Simulation summary

CaNiPtO4 in Imma by r²SCAN+U shifted to the HSE06 gap => refractive index n (λ → ∞) 2.17, clamped-ion dielectric permittivity ε(∞) 4.70, real part of the complex refractive index at 589 nm 2.24, long-wavelength birefringence 0.177, optical anisotropy Δn (589 nm) 0.200, photon energy at which the direct absorption coefficient reaches 1 μm⁻¹ 3.21 eV
LiNb5O8 in P2_1/c, no. 14, (011) surface by DFT (r2SCAN) => E_vac − E_VBM 3.9 eV
Sr5Au2Si2 in Cmce, no. 64 by hybrid DFT (HSE06) => computed electronic band gap 0.0 eV
Ce3Ga3Ge2O10S3 in P-62c, no. 190 by optB88-vdW => unit-cell parameter a 10.167 Å, lattice parameter c 7.413 Å
BaSn2GeBr8 in P2/m, no. 10 by r²SCAN+rVV10 => effective electron mass in the b direction 0.42 m0, m_e* at 9° from c 0.71 m0, conduction-band effective mass 9° off the bc-plane normal 1.9 m0
Ta2PdS6 in C2/m, no. 12, negative charge carriers (e⁻) by r²SCAN + spin-orbit coupling (remark: The undoped crystal's own electrons and holes change the coefficient by 10 μV/K or more up to 10²⁰ per cm³ at 300 K, up to 10²⁰ at 600 K and up to 10²¹ at 900 K, and the second set's often at heavier doping and lower temperature too. Those values hang on the overlap, and on giving electrons and holes the same relaxation time. r2SCAN can close a real gap. HSE06 gives these bands a gap of 0.32 eV) => thermoelectric power (TEP) at 900 K with doping of 1e+19 per cubic centimetre -10 μV K⁻¹, thermoelectric power (TEP) at 900 K with doping of 1e+20 per cubic centimetre -31 μV K⁻¹, thermoelectric power (TEP) at 900 K with doping of 1e+21 per cubic centimetre -77 μV K⁻¹
chalcopyrite AgInTe2, under 1 GPa pressure by hybrid DFT (HSE06) => atomic volume 33 Å³ per atom; vs lab value: AgInTe2 (I-42d) at ambient pressure: volume 33.02 Å³/atom (diffraction)
KBa2USe5 in Immm by r²SCAN+rVV10 => absolute local spin moment on U including SOC 1.17 μB
NaCu2MnCl6 in C2/c, no. 15 by r²SCAN+U => orbital-resolved DOS at E_F for Cu 3d (eV⁻¹ per Cu atom) 1.60, orbital-resolved DOS at E_F for Mn 3d (eV⁻¹ per Mn atom) 0.18, orbital-resolved DOS at E_F for Cl 3p (eV⁻¹ per Cl atom) 0.28
ilmenite MgTiO3, negative charge carriers (e⁻) by r²SCAN + spin-orbit coupling (remark: The electrons are so heavy that they may hop rather than move in bands, which the calculation assumes) => thermoelectric power (TEP) at 300 K with doping of 1e+18 per cubic centimetre -827 μV K⁻¹, thermoelectric power (TEP) at 300 K with doping of 1e+19 per cubic centimetre -629 μV K⁻¹, thermoelectric power (TEP) at 300 K with doping of 1e+20 per cubic centimetre -430 μV K⁻¹, thermoelectric power (TEP) at 300 K with doping of 1e+21 per cubic centimetre -232 μV K⁻¹
NiHg4As4P6 in F-43m, no. 216 by r²SCAN+rVV10 => atomic volume 21 Å³ per atom
Pd2PtSb in P4/mmm, no. 123 by DFT (r2SCAN) => spectral reflectance R(λ) at 450 nm 59 %, spectral reflectance R(λ) at 550 nm 63 %, spectral reflectance R(λ) at 633 nm 63 %, spectral reflectance R(λ) at 650 nm 63 %
Ho2MgFe3 in R-3m, no. 166 by DFT (r2SCAN) => K_0 71 GPa
K4U3PuO12 in C2/m by r²SCAN+U => E_above_hull 26 meV atom⁻¹, ρ 6.77 g/cm3
ScTi3Sb2 in I4mm, no. 107 by DFT (r2SCAN) => saturation magnetisation μ_0M_s 0.11 T, spin polarization at E_F 7 %
NbWZn4 in F-43m, no. 216 by DFT (r2SCAN) => computed electronic band gap 0.0 eV
RbK3Pd2As2 in Pm, no. 6 by r²SCAN+rVV10 => saturation magnetisation μ_0M_s 0.054 T, spin polarization at E_F -41 %
La3Si4Sn2 in C2/m, no. 12 by PET-OMat-S (machine-learned potential) (remark: without LO-TO splitting) => ω_max(Γ) 374 cm^-1
B2PSb in R3m, +2% uniaxial strain along [11-20], other dimensions held by SevenNet-l3i5+D3(BJ) (machine-learned potential) => lowest ω_opt(Γ) (< 0 if imaginary) 77.26 cm^-1
OsSb6O12 in R-3, no. 148 by optPBE-vdW => density of electronic states g(E) within roughly 0.4 eV on either side of the Fermi level 0.337 states/eV per atom
PbGd2Si2S8 in Cc, no. 9 by DFT (r2SCAN) => atomic volume 23 Å³ per atom
CuPtF6 in P-1, no. 2 by DFT (r2SCAN) => E_above_hull 0.0 meV atom⁻¹, atomization energy per atom 3.51 eV atom⁻¹, ρ 6.38 g/cm3, E_form (SOC) -1.675 eV atom⁻¹
Sc4GaSnO in Cmcm, no. 63, recoil-free γ-ray resonance absorption by tin-119 by DFT (r2SCAN) => δ_IS (Sn, rel. to CaSnO3 or SnO2) 1.75 mm/s, quadrupole splitting (QS) at the Sn site 0.29 mm/s, principal component of the electric field gradient at the tin site -3.53 ×10²¹ V/m², EFG asymmetry parameter η at the Sn site 0.05
V2IrNi2Si4 in P3m1 by SCAN => density of electronic states g(E) within roughly 0.2 eV on either side of the Fermi level 0.387 states/eV per atom, degree of spin polarisation around E_F 33.95 %, maximum spin magnetic moment on a single atom 0.751 μB
NbAgIn2 in P4/mmm, no. 123 by MACE-MPA-0 (machine-learned potential) => polycrystalline shear modulus in the Voigt-Reuss-Hill approximation 42.43 GPa, VRH-averaged elastic modulus E 111.3 GPa, single-crystal elastic constant C11 125.1 GPa, single-crystal elastic constant C12 65.78 GPa, single-crystal elastic constant C13 94.25 GPa, single-crystal elastic constant C33 149.5 GPa
SrCu3O4 in Cmmm, no. 65, temp. 300 K by DFT (r2SCAN) => median velocity of phonons carrying heat along the best-conducting direction 2.8 km/s, τ_median of heat carriers along the axis of largest κ 3.1 ps
ZrV2S in Cmcm, no. 63, cell parameters taken from ZrTi2S by hybrid DFT (HSE06) => computed electronic band gap 0.0 eV
CdAlAsSe in R3m, no. 160, Va_Se defect by DD-RSH-CAM => (2+/0) CTL above the VBM 0.76 eV, (2+/0) CTL below the CBM 1.58 eV
Zn3GaN4 in P-43m, no. 215 by MS2 (remark: doubtful: it includes the strain energy of another functional's geometry) => E_f 0.4 eV atom⁻¹
RbBaVF6 in P3m1 by r²SCAN+U => electron mass parallel to the c-axis 25 m0
Ca2Cu2Ge in C2/c, no. 15 by DFT (r2SCAN) => atomic volume 20 Å³ per atom
Cs12Pb11CrBr24Cl12 in P-1, no. 2 by DFT (r2SCAN) => atomic volume 37 Å³ per atom